First-principles data

| Compound | Space group | Method | Remark | Volume [Å³/atom] | expt. |
|---|---|---|---|---|---|
| rhombohedral Bi2Au3Na2Cs | R-3m, no. 166 | optPBE-vdW | doubtful: it relaxed to a cell whose proportions differ from the given one's by over 8% | 30.4 | - |
| rhombohedral AlSiP | R3m, no. 160 | r²SCAN | - | 20.5 | - |
| tetragonal Bi4AgRhLa2 | P-4m2, no. 115 | r²SCAN+rVV10 | - | 27.3 | - |
| tetragonal Mn4V2GeSi | P4/mmm, no. 123 | PBEsol | - | 11.3 | - |
| rhombohedral AlAu4Mg2Ca | R-3m, no. 166 | r²SCAN | - | 19.2 | - |
| monoclinic OsHBr2Cl4 | C2/m, no. 12 | rev-vdW-DF2 | - | 24.2 | - |
| cubic PdAsS | P2_13, no. 198 | r²SCAN | - | 17.9 | volume = 17.56 Å³/atom (diffraction) |
| monoclinic Sn2ZnCdCs4 | C2/m, no. 12 | PBEsol | - | 42.9 | - |
| ScNbGa | P4/nmm | r²SCAN | - | 19.4 | - |
| orthorhombic TaBa2RbO5 | Immm, no. 71 | r²SCAN | - | 17.8 | - |
| trigonal Nb5N4 | P31m, no. 157 | r²SCAN | - | 11.7 | - |
| tetragonal Ca2RbCsSb2 | P4mm, no. 99 | PBE0 | - | 42.5 | - |